Computed values

Within PET-OMAD-S (machine-learned potential), ZnWSe4 (zinc tungsten selenide) (space group P2/c) is found to have a volume per atom of 21.8 Å^3/atom. Zn6As3Br2Cl (space group Pbam) was studied in r²SCAN+rVV10, where its volume per atom equals 23.4 Å^3/atom. Within r²SCAN, LaRh6Si4 (lanthanum rhodium silicide) (space group P-6m2) is found to have a volume per atom of 14.8 Å^3/atom. LuRuGe (space group Pnma) was studied in r²SCAN, where its volume per atom equals 17.8 Å^3/atom. As measured, it has a volume of 17.81 Å³/atom (diffraction).